Ionization potential
- No: 6.63 eV
- niobium: 6.76 eV
- rhenium: 7.83 eV
- cobalt: 7.88 eV
- boron: 8.30 eV
- helium: 24.59 eV
- copper: 7.73 eV
- ruthenium: 7.36 eV
- silver: 7.58 eV
- neon: 21.56 eV